Values from experiment

Researchers measured Al2Dy3 (Al2Zr3 type, P42/mnm, Z = 4) and found that its conventional cell volume is 503.3 Å³, or 25.16 Å³ per atom.

When Ni15Te12Cl10O34 (P-1, 71 atoms per cell, 293 K, diffraction) is measured, the conventional cell volume is 1050 Å³, or 14.78 Å³ per atom.

When PbO2 (rutile type, P42/mnm, Z = 2) is measured, the conventional cell volume is 82 Å³, or 13.67 Å³ per atom.

When BaTiO3 (Amm2, Z = 2, diffraction) is measured, the conventional cell volume is 128.5 Å³, or 12.85 Å³ per atom.